First-principles data

[r2SCAN+D3(BJ)] GaAlN2 (space group P3m1), -2.4% biaxial strain in the (0001) plane: theoretical E_gap = 3.60 eV
[optB86b-vdW] BeTa2Se2 (space group P-3m1, trigonal): mean atomic volume = 18.5 Å^3/atom
[r2SCAN+U] NiVO(PO4) (space group C2/c, monoclinic): site magnetic moment (max.) = 1.72 μ_B, spontaneous magnetization = 0.53 T, energy advantage of parallel spin alignment over the best alternative arrangement = 3 meV per magnetic atom
[VASP (PBEsol with hybrid band edges)] SnSe grown at 670 °C (anion share 1) with Na at a doping level of 10^20.37 cm⁻³: log10 p (cm^-3) = 20.37, acceptor ionisation energy = 0.00163 eV, log10(compensating charge concentration [cm^-3]) = 17.51, supersaturation of the dopant = -0.00951 eV
[GGA-PBEsol] Li2CN2 (space group I4/mmm, tetragonal), at 6 GPa: stiffness matrix element C44 = -3.62 GPa
[r²SCAN] Ca13Ni6 (space group Im-3, cubic): total magnetic moment per atom = 0.14 μ_B/atom
[anisotropic Eliashberg theory in PBEsol] padmaite (BiPdSe): critical temperature within the anisotropic Migdal–Eliashberg formalism = 0.2 K [lab value: superconducting temperature 1 K]
[r²SCAN] ordered MoZr0.5Ti0.5N2 (space group P4mm, tetragonal): mean atomic volume = 10.4 Å^3/atom
[r2SCAN+rVV10] La2MgSi2I2 (space group Immm, orthorhombic): mean atomic volume = 28.9 Å^3/atom
[r²SCAN] Os2Ir7C (space group P-6m2, hexagonal): total magnetic moment per atom = 0.00 μ_B/atom
[GGA-PBEsol] Ru3OsAl4 (space group Im-3m): density ρ = 9.418 g cm⁻³, mean distance to the closest neighbouring atom = 2.582 Å, unit-cell parameter a = 5.963 Å, average distance between Os and its 8 nearest neighbours = 2.582 Å, average distance between Ru and its 8 nearest neighbours = 2.582 Å
[GGA-PBEsol] NbSiAs (space group P4/nmm): average DOS within approximately ±0.2 eV of the Fermi level = 0.226 states/eV per atom, polarization-averaged intraband plasma energy = 2.051 eV, basal-plane Drude plasma energy ħω_p = 2.126 eV, c-axis unscreened plasma energy = 1.892 eV, ρ_0λ averaged over transport directions = 48.79 10⁻¹⁶ Ω m², ρ_0λ within the basal plane = 44.36 10⁻¹⁶ Ω m²
[GFN1-xTB (tight binding)] β-Sn, +2.4% biaxial strain in the (001) plane (remark: without LO-TO splitting): highest-frequency Γ mode without LO–TO splitting = 188 cm^-1 [lab value: unstrained Sn (beta-Sn, body-centred tetragonal, I41/amd): highest zone-centre phonon 125.1 cm⁻¹ (300 K, Raman scattering)]
[r2SCAN+rVV10] Tl2AuNbO4 (space group Amm2): density ρ = 9.77 g cm⁻³, decomposition energy ΔE_d (compound minus competing phases) = 49 meV/atom, crystal binding energy relative to isolated atoms = 4.96 eV per atom
[HSE] Sr2MgP2 (space group Cmc2_1, orthorhombic): total magnetic moment per atom = 0.00 μ_B/atom
[DFT-LDA] YRh3Al (space group Pm-3m): theoretical E_gap = 0.00 eV
[r2SCAN+U] CuNiF5 (space group P-1): density ρ = 3.80 g cm⁻³, N(E_F) = 0.20 per eV per atom
[HSE] cubic double perovskite Sr2MnTeO6: site magnetic moment (max.) = 4.16 μ_B, spontaneous magnetization = 0.00 T, energy advantage of parallel spin alignment over the best alternative arrangement = -31.8 meV per magnetic atom
[r²SCAN] CsLiAlF5 (space group P-6m2, hexagonal): total magnetic moment per atom = 0.00 μ_B/atom
[GW (G0W0@PBEsol)] wurtzite ZnS (space group P6_3mc, hexagonal), at 16 GPa: theoretical E_gap = 4.10 eV [lab value: ZnS (2H, P63mc) at ambient pressure: band gap 3.91 eV (2 K, gap at Gamma)]
[r2SCAN+rVV10] TlI-type AgCl (space group Cmcm): mean atomic volume = 19.8 Å^3/atom [lab value: AgCl (Fm-3m): volume 21.33 Å³/atom (diffraction)]
[PBE+D3] MgGeN2 (space group P3m1, trigonal), -1.5% biaxial strain in the (0001) plane (remark: doubtful: the gap is so narrow that the bands may be inverted): directional harmonic mean hole mass ⟨1/m_h*⟩⁻¹ = 0.389 m₀
[r²SCAN] La2O3 (space group P-4m2, tetragonal): stiffness matrix element C33 = 161.4 GPa, stiffness matrix element C44 = 23.16 GPa, VRH Poisson's ratio = 0.324, longitudinal wave speed c_L in a polycrystal = 5.024 km/s, transverse elastic wave velocity in the polycrystal = 2.562 km/s, Debye characteristic temperature from elastic data = 322.0 K [lab value: La2O3 (P-3m1): Debye temperature 433 K]
[r²SCAN] Li5CuN2 (space group Pmmm, orthorhombic): ΔE_f = -0.39 eV per atom
[r²SCAN] Ga2AlN3 (space group I-4m2, tetragonal): theoretical E_gap = 2.90 eV [lab value: Ga2AlN3 (alloy, P63mc): band gap 4.09 eV (film, photoluminescence peak)]
[PET-OMat-S (machine-learned potential)] 4H-SiC, -2.4% uniaxial strain along [0001]: lowest zone-centre optic mode frequency (negative when imaginary) = 192.3 cm^-1
[r2SCAN+D4] GaSe (space group P3m1, trigonal): theoretical E_gap = 1.40 eV [lab value: GaSe (P-6m2): band gap 1.94 eV (band-edge photoluminescence peak)]
[rSCAN] Ga2AlAs3 (space group I-4m2, tetragonal): directional harmonic mean hole mass ⟨1/m_h*⟩⁻¹ = 0.167 m₀
[MACE-MPA-0 (machine-learned potential)] InAlNSb (space group R3m, rhombohedral): stiffness matrix element C44 = 28.43 GPa, VRH Poisson's ratio = 0.352, longitudinal wave speed c_L in a polycrystal = 4.131 km/s, transverse elastic wave velocity in the polycrystal = 1.972 km/s, Debye characteristic temperature from elastic data = 235.5 K
[r²SCAN] PbEuSe2 (space group P4/mmm, tetragonal): density ρ = 7.31 g cm⁻³, decomposition energy ΔE_d (compound minus competing phases) = -2 meV/atom, crystal binding energy relative to isolated atoms = 4.02 eV per atom, N(E_F) = 0.10 per eV per atom
[r2SCAN+U] NaMnO2 (space group I41/amd): ΔE_f = -2.02 eV per atom
[PW91] AgAl3, film with its surfaces parallel to the (010) planes, about 12 Å thick ({110} on the underlying cubic axes) (remark: doubtful): average DOS within approximately ±0.2 eV of the Fermi level = 0.471 states/eV per atom